compound	space group	case	observed	theory	result
C15 Bi₂K	-	-	-	PET-OMAD-S (machine-learned potential)	lowest optical phonon at the zone centre (negative if imaginary) 37.20 cm⁻¹; mean linear thermal expansion coefficient at 300 K 25.45 10⁻⁶/K; mean Grüneisen parameter at 300 K 1.986; heat capacity at constant pressure at 300 K 77.58 J/(mol K); entropy at 298.15 K 170.22 J/(mol K)
ScNaS₂	R3̄m	-	-	PET-OMAD-S (machine-learned potential)	lowest optical phonon at the zone centre (negative if imaginary) 141.0 cm⁻¹; mean linear thermal expansion coefficient at 300 K 16.52 10⁻⁶/K; thermal expansion coefficient across the c axis at 300 K 16.55 10⁻⁶/K; thermal expansion coefficient along the c axis at 300 K 16.47 10⁻⁶/K; mean Grüneisen parameter at 300 K 1.343; heat capacity at constant pressure at 300 K 93.32 J/(mol K)
GaInN2	I-42d	-	-	PET-OMAD-S (machine-learned potential)	lowest optical phonon at the zone centre (negative if imaginary) 133.6 cm⁻¹; mean linear thermal expansion coefficient at 300 K 4.163 10⁻⁶/K; mean Grüneisen parameter at 300 K 0.808; heat capacity at constant pressure at 300 K 75.68 J/(mol K); entropy at 298.15 K 80.80 J/(mol K)
Al₃PSb₂	I4̄m2	-	-	PBEsol	lowest optical phonon at the zone centre (negative if imaginary) 57.46 cm⁻¹; mean linear thermal expansion coefficient at 300 K 3.705 10⁻⁶/K; mean Grüneisen parameter at 300 K 0.487; heat capacity at constant pressure at 300 K 133.68 J/(mol K); entropy at 298.15 K 177.42 J/(mol K)
A15 V₃As	-	-	-	PBEsol	lowest optical phonon at the zone centre (negative if imaginary) 158.2 cm⁻¹; mean linear thermal expansion coefficient at 300 K 7.440 10⁻⁶/K; mean Grüneisen parameter at 300 K 1.647; heat capacity at constant pressure at 300 K 90.12 J/(mol K); entropy at 298.15 K 95.00 J/(mol K)
calcium digermanide (CaGe₂)	P3̄m1	-	-	PET-OMAD-S (machine-learned potential)	lowest optical phonon at the zone centre (negative if imaginary) 155.1 cm⁻¹; mean linear thermal expansion coefficient at 300 K 13.91 10⁻⁶/K; thermal expansion coefficient across the c axis at 300 K 17.30 10⁻⁶/K; thermal expansion coefficient along the c axis at 300 K 7.119 10⁻⁶/K; mean Grüneisen parameter at 300 K 1.192; heat capacity at constant pressure at 300 K 72.27 J/(mol K)
GaBP2	P-4m2	-	-	PBEsol	lowest optical phonon at the zone centre (negative if imaginary) 162.7 cm⁻¹; mean linear thermal expansion coefficient at 300 K 4.239 10⁻⁶/K; thermal expansion coefficient across the c axis at 300 K 3.962 10⁻⁶/K; thermal expansion coefficient along the c axis at 300 K 4.795 10⁻⁶/K; mean Grüneisen parameter at 300 K 0.724; heat capacity at constant pressure at 300 K 76.64 J/(mol K)
TiSi₂C₃	I4̄m2	-	-	PET-OMAD-S (machine-learned potential)	lowest optical phonon at the zone centre (negative if imaginary) 205.4 cm⁻¹; mean linear thermal expansion coefficient at 300 K 2.384 10⁻⁶/K; mean Grüneisen parameter at 300 K 0.599; heat capacity at constant pressure at 300 K 93.24 J/(mol K); entropy at 298.15 K 69.42 J/(mol K)
hexagonal close-packed rhenium (Re)	-	at 2 GPa	Re (P63/mmc) at ambient pressure: linear thermal expansion coefficient 6.25 10⁻⁶/K (along c, 293 to 1200 K), Grüneisen parameter 2.44; Re (hcp (A3), P63/mmc) at ambient pressure: linear thermal expansion coefficient 6.7 10⁻⁶/K (in the basal plane, 293 to 773 K); Re (hcp, P63/mmc) at ambient pressure: linear thermal expansion coefficient 6.6 10⁻⁶/K (293 to 373 K), heat capacity 25.7 J/(mol K) (293 K)	PET-OMAD-S (machine-learned potential)	lowest optical phonon at the zone centre (negative if imaginary) 114.8 cm⁻¹; mean linear thermal expansion coefficient at 300 K 7.769 10⁻⁶/K; thermal expansion coefficient across the c axis at 300 K 4.995 10⁻⁶/K; thermal expansion coefficient along the c axis at 300 K 13.32 10⁻⁶/K; mean Grüneisen parameter at 300 K 2.832; heat capacity at constant pressure at 300 K 24.55 J/(mol K)
ordered Mg₀.₅Cd₀.₅Se	R3̄m	-	-	PBEsol	lowest optical phonon at the zone centre (negative if imaginary) 69.16 cm⁻¹; mean linear thermal expansion coefficient at 300 K 17.99 10⁻⁶/K; thermal expansion coefficient across the c axis at 300 K 18.50 10⁻⁶/K; thermal expansion coefficient along the c axis at 300 K 16.96 10⁻⁶/K; mean Grüneisen parameter at 300 K 1.973; heat capacity at constant pressure at 300 K 49.58 J/(mol K)
half-Heusler NiTiGe	F4̄3m	-	-	PET-OMAD-S (machine-learned potential)	lowest optical phonon at the zone centre (negative if imaginary) 241.3 cm⁻¹; mean linear thermal expansion coefficient at 300 K 8.677 10⁻⁶/K; mean Grüneisen parameter at 300 K 1.492; heat capacity at constant pressure at 300 K 68.67 J/(mol K); entropy at 298.15 K 78.54 J/(mol K)
W₂Ta	I4/mmm	-	-	PBEsol	lowest optical phonon at the zone centre (negative if imaginary) 162.6 cm⁻¹; mean linear thermal expansion coefficient at 300 K 4.714 10⁻⁶/K; mean Grüneisen parameter at 300 K 1.645; heat capacity at constant pressure at 300 K 72.42 J/(mol K); entropy at 298.15 K 99.03 J/(mol K)
Al₂NiRh	P4/mmm	-	-	PBEsol	lowest optical phonon at the zone centre (negative if imaginary) 154.5 cm⁻¹; mean linear thermal expansion coefficient at 300 K 10.30 10⁻⁶/K; mean Grüneisen parameter at 300 K 1.966; heat capacity at constant pressure at 300 K 91.80 J/(mol K); entropy at 298.15 K 103.08 J/(mol K)
TaHfC2	P4/mmm	-	TaHfC2 (alloy, Fm-3m): linear thermal expansion coefficient 7.41 10⁻⁶/K (95.7% dense, 298 to 2273 K)	PET-OMAD-S (machine-learned potential)	lowest optical phonon at the zone centre (negative if imaginary) 152.3 cm⁻¹; mean linear thermal expansion coefficient at 300 K 6.135 10⁻⁶/K; thermal expansion coefficient across the c axis at 300 K 6.257 10⁻⁶/K; thermal expansion coefficient along the c axis at 300 K 5.892 10⁻⁶/K; mean Grüneisen parameter at 300 K 1.834; heat capacity at constant pressure at 300 K 75.16 J/(mol K)
HfNiSi	F-43m	-	-	PET-OMAD-S (machine-learned potential)	lowest optical phonon at the zone centre (negative if imaginary) 241.7 cm⁻¹; mean linear thermal expansion coefficient at 300 K 7.147 10⁻⁶/K; mean Grüneisen parameter at 300 K 1.426; heat capacity at constant pressure at 300 K 68.01 J/(mol K); entropy at 298.15 K 81.69 J/(mol K)
wurtzite aluminum antimonide (AlSb)	-	-	AlSb (F-43m): Grüneisen parameter 0.6 (high-temperature value, thermal expansion), heat capacity 11.07 cal/(mol K) (298 K); AlSb (sphalerite, F-43m): linear thermal expansion coefficient 4.2 10⁻⁶/K (300 K); AlSb (zincblende, F-43m): linear thermal expansion coefficient 4 10⁻⁶/K (300 K)	PBEsol	lowest optical phonon at the zone centre (negative if imaginary) 44.28 cm⁻¹; mean linear thermal expansion coefficient at 300 K 3.463 10⁻⁶/K; thermal expansion coefficient across the c axis at 300 K 3.300 10⁻⁶/K; thermal expansion coefficient along the c axis at 300 K 3.788 10⁻⁶/K; mean Grüneisen parameter at 300 K 0.432; heat capacity at constant pressure at 300 K 45.64 J/(mol K)